Calculated properties

[PBEsol] rock salt NbC, at 4 GPa: lattice parameter along the a axis = 4.430 Å, D_calc = 8.015 g/cm^3, average nearest-neighbor distance = 2.215 Å, smallest first-neighbour distance of carbon = 2.215 Å, longest center-to-vertex distance in the C coordination polyhedron = 2.215 Å, ΔV/V = -1.206 % [experiment: NbC (face-centred cubic, Fm-3m) at ambient pressure: a = 4.469 Å; NbC (fcc, Fm-3m) at ambient pressure: density = 7.8 g/cm³ (pyrolytic deposit)]
[PBE] L12 PdNi3 in No. 221: lattice parameter along the a axis = 3.644 Å
[r2SCAN] monoclinic Ti3Nb2CN4 in No. 8, Ta at the Nb position (TaNb) (next to 2 C and 4 N), site fraction 1/6: lattice parameter along the a axis = 10.15 Å, unit cell dimension b = 3.059 Å, unit-cell parameter c = 7.513 Å, mean distance between the dopant and its 6 nearest neighbours = 2.175 Å, ΔV_atom/V_atom = -0.101 %
[PBEsol] ZnO in F-43m, +1% biaxial strain in the (111) plane: lattice parameter along the a axis = 4.568 Å, D_calc = 5.674 g/cm^3, average nearest-neighbor distance = 1.976 Å, smallest first-neighbour distance of zinc = 1.976 Å, longest center-to-vertex distance in the Zn coordination polyhedron = 1.978 Å, lattice strain Δd/d_0 of the (111) planes = -0.903 % [experiment: unstrained ZnO (hexagonal (6mm), P63mc): density = 5.68 g/cm³ (single crystal); unstrained ZnO (zinc blende, F-43m): a = 4.463 Å]
[PBEsol] rock salt RbI in No. 225, at 1 GPa: lattice parameter along the a axis = 7.120 Å, D_calc = 3.908 g/cm^3, average nearest-neighbor distance = 3.560 Å, smallest first-neighbour distance of iodine = 3.560 Å, longest center-to-vertex distance in the I coordination polyhedron = 3.560 Å, ΔV/V = -7.187 % [experiment: RbI (rock salt, Fm-3m) at ambient pressure: a = 7.33 Å (298 K), density = 3.551 g/cm³ (single crystal, 295 K, X-ray)]
[r2SCAN] rhombohedral GeTe, -1% uniaxial strain parallel to [1-100]: lattice parameter along the a axis = 4.159 Å, unit-cell parameter c = 11.08 Å, D_calc = 5.971 g/cm^3, average nearest-neighbor distance = 2.798 Å, smallest first-neighbour distance of germanium = 2.798 Å, longest center-to-vertex distance in the Ge coordination polyhedron = 3.303 Å [experiment: unstrained GeTe (R3m): density = 6.14 g/cm³; unstrained GeTe (rhombohedral, R3m): a = 4.164, c = 10.69 Å (298 K, hexagonal axes)]
[PBEsol] trigonal In3P2As in No. 156: lattice parameter along the a axis = 4.202 Å, unit-cell parameter c = 10.30 Å, D_calc = 5.074 g/cm^3, average nearest-neighbor distance = 2.558 Å
[PBEsol] rhombohedral Ru6GeAs in No. 166: lattice parameter along the a axis = 4.256 Å, unit-cell parameter c = 21.16 Å, D_calc = 11.31 g/cm^3, average nearest-neighbor distance = 2.489 Å
[PBEsol] A15 V3Sn in No. 223: lattice parameter along the a axis = 4.901 Å, D_calc = 7.662 g/cm^3, average nearest-neighbor distance = 2.523 Å [experiment: a = 4.94 Å (powder)]
[rev-vdW-DF2] hexagonal BN in No. 187: lattice parameter along the a axis = 2.512 Å, unit-cell parameter c = 6.518 Å, D_calc = 2.313 g/cm^3, average nearest-neighbor distance = 1.450 Å, smallest first-neighbour distance of nitrogen = 1.450 Å, longest center-to-vertex distance in the N coordination polyhedron = 1.450 Å [experiment: a = 2.504, c = 6.674 Å (α-BN, graphite type); BN (cubic, F-43m): density = 3.49 g/cm³ (polycrystal, compact pressed at 2440 C, no residual graphitic BN, water immersion)]
[PBEsol] zinc-blende GaAs in F-43m: lattice parameter along the a axis = 5.661 Å, D_calc = 5.296 g/cm^3, average nearest-neighbor distance = 2.451 Å, mean nearest-neighbour (NN) distance of arsenic for a coordination number of 4 = 2.451 Å [experiment: a = 5.65 Å (300 K), density = 5.32 g/cm³ (semi-insulating)]
[PBEsol] ZnSe, at 1.5 GPa: lattice parameter along the a axis = 5.598 Å, D_calc = 5.466 g/cm^3, average nearest-neighbor distance = 2.424 Å, smallest first-neighbour distance of zinc = 2.424 Å, longest center-to-vertex distance in the Zn coordination polyhedron = 2.424 Å, ΔV/V = -2.131 % [experiment: ZnSe (F-43m) at ambient pressure: density = 5.26 g/cm³ (300 K); ZnSe (zinc blende, F-43m) at ambient pressure: a = 5.65 Å]